First-principles data

Compound	Space group	Case	lab value	Method	Remark	Result
Sr2MgCu	P4mm, tetragonal	-	-	PBEsol	-	frequency of the lowest Γ-point optical mode (negative values denote imaginary frequencies) 56.99 cm^-1; phonon contribution to the basal-plane electrical resistivity at 300 K 25.32 μΩ·cm; phonon-induced electrical resistivity in the c direction at 300 K 21.25 μΩ·cm; electron-phonon coupling constant λ 0.284; mean free path of electrons at 300 K 9.299 nm
cesium copper tribromide	C2221, orthorhombic	-	-	r2SCAN+rVV10 shifted to the HSE06 gap	-	theoretical energy difference ΔE (absorption onset minus band gap) 0.03 eV; lowest photon energy with direct absorption coefficient α_dir ≥ 10 μm⁻¹ 1.93 eV; 589 nm absorption coefficient due to k-conserving transitions 38 per μm; ideal solar cell efficiency for a 0.5 μm thick absorber with direct absorption only 26.2 %
NaLa6OsI12	R-3, rhombohedral	-	-	r2SCAN+rVV10	-	vibrational Helmholtz free energy at 50 K 13 meV atom⁻¹; vibrational Helmholtz free energy at 100 K 3 meV atom⁻¹; vibrational Helmholtz free energy at 200 K -32 meV atom⁻¹; vibrational Helmholtz free energy at 298 K -80 meV atom⁻¹; vibrational Helmholtz free energy at 600 K -270 meV atom⁻¹; vibrational Helmholtz free energy at 1000 K -583 meV atom⁻¹
Mg3Ni2CuIn3	P-62m, hexagonal	-	-	r2SCAN	-	number of 3d electrons per nickel atom in filled states 9.0; centroid of the occupied Ni 3d PDOS (EF = 0) -1.56 eV; number of 3d electrons per copper atom in filled states 9.8; centroid of the occupied Cu 3d PDOS (EF = 0) -3.51 eV; number of 5s electrons per indium atom in filled states 1.4; centroid of the occupied In 5s PDOS (EF = 0) -5.97 eV
SrCe3S6	P21/m, monoclinic	-	-	HSE06	-	largest sphere-integrated Ce moment magnitude 0.94 μB; largest sphere-integrated S moment magnitude 0.16 μB
Au2CrO2	P-3m1, trigonal	on the lattice of Ag2CrO2	-	PBEsol	-	frequency of the lowest Γ-point optical mode (negative values denote imaginary frequencies) 29.00 cm^-1
MgAg4	Immm, orthorhombic	-	-	r2SCAN	-	real dielectric function ε1(633 nm) -17; imaginary permittivity ε″ at 633 nm 3.7
Sn2Si4GeC	Pm, monoclinic	-	-	PET-OMat-S (machine-learned potential)	-	polycrystalline longitudinal sound velocity 5.449 km/s; polycrystalline shear wave velocity 3.033 km/s; θD from the mean sound velocity 362.7 K
C5H3I2N	Fmm2, orthorhombic	-	volume 16.30 Å³/atom (148 K, diffraction)	optB88-vdW	-	volume 16 Å³/atom
LaPtGa6	P4/mmm, tetragonal	-	-	r2SCAN	metallic, and in good metals electrons carry most of the heat	electronic thermal conductivity κe at 300 K estimated using the Wiedemann-Franz law 33 W m⁻¹ K⁻¹; Pugh ratio (K/G) 2.66; P-wave velocity VP 4.14 km/s; S-wave velocity VS 2.07 km/s; average speed of sound 2.33 km/s; Debye temperature 260 K; minimum lattice thermal conductivity 0.65 W m⁻¹ K⁻¹
Y2Te	C2/m, monoclinic	-	-	r2SCAN+rVV10	-	electric field gradient Vzz at Te 9.21 ×10²¹ V/m²
ordered Cs1.5Li0.5CuBr4	P-3m1, trigonal	-	-	r2SCAN+rVV10	-	net magnetic moment μ 0.1 Bohr magnetons per atom
orthorhombic yttrium orthoferrite	Pnma, orthorhombic	(120) face	-	r2SCAN+U	-	surface energy σ 1.5 J m⁻²
V4O3F9	P1	-	-	HSE06	-	theoretical band gap 2.6 eV
alpha-silicon nitride	P31c, trigonal	B-on-N substitution (B_N), site 2a at 0 0 0.29	-	DD-RSH-CAM	-	(+2/+1) charge transition level above the VBM 0.61 eV; (+2/+1) charge transition level below the CBM 6.69 eV; (+1/0) charge transition level above the VBM 1.19 eV; (+1/0) charge transition level below the CBM 6.11 eV; (0/-1) charge transition level above the VBM 4.70 eV; (0/-1) charge transition level below the CBM 2.59 eV
Mg30FeCrO32	Pmmm	Mg migration by the vacancy mechanism, charge: 2, path: the easiest	-	r2SCAN+U on a learned potential's paths	-	activation barrier for hopping 2.22 eV
ordered Mg0.25Cd0.75Te	I-42m, tetragonal	Cd self-interstitial (Cd_i)	-	HSE06	further charges may be stable	(+2/+1) charge transition level above the VBM 1.55 eV; (+2/+1) charge transition level below the CBM 0.46 eV; (+1/0) charge transition level above the VBM 1.74 eV; (+1/0) charge transition level below the CBM 0.27 eV
potassium gallium hydride	Pnma, orthorhombic	-	-	r2SCAN	-	theoretical Eg^dir 5.68 eV
CaSc2S4	Pnma, orthorhombic	Mg-on-Sc substitution (Mg_Sc), site 4c at 0.06 0.25 0.39, in the growth that favours it most	-	r2SCAN with HSE06 band edges	further charges may be stable	formation energy (EF = Eg/2) 0.21 eV
K2LiTiP2	Ibam, orthorhombic	-	-	r2SCAN shifted to the HSE06 gap	-	refractive index na at 589 nm 2.64; b-axis refractive index at 589 nm 2.49; refractive index for 589 nm light polarised parallel to the c-axis 3.15
GaAl3N4	C2/m	-	-	PET-MAD-S 1.6 (machine-learned potential)	-	volume 9 Å³/atom
cesium hexafluoronickelate(IV)	Fm-3m, cubic	n-type carriers	-	r2SCAN+U+SOC	The electrons are so heavy that they may hop rather than move in bands, which the calculation assumes	thermoelectric power at 600 K and a carrier density of 1e+18 cm⁻³ -822 μV K⁻¹; thermoelectric power at 600 K and a carrier density of 1e+19 cm⁻³ -623 μV K⁻¹; thermoelectric power at 600 K and a carrier density of 1e+20 cm⁻³ -425 μV K⁻¹; thermoelectric power at 600 K and a carrier density of 1e+21 cm⁻³ -224 μV K⁻¹
Na5CoH8	Cmmm, orthorhombic	-	-	r2SCAN	-	electron effective mass 0.91 m_0
TiNiIrSn	I-4m2, tetragonal	on the lattice of TiIrRhSn	-	LDA	doubtful: the average over energy may be far from the value at the Fermi level itself, and can even change the other way	D(E) averaged from about 0.2 eV below to about 0.2 eV above EF 1.211 states/eV per atom; average band velocity magnitude at EF 1.396 10⁵ m/s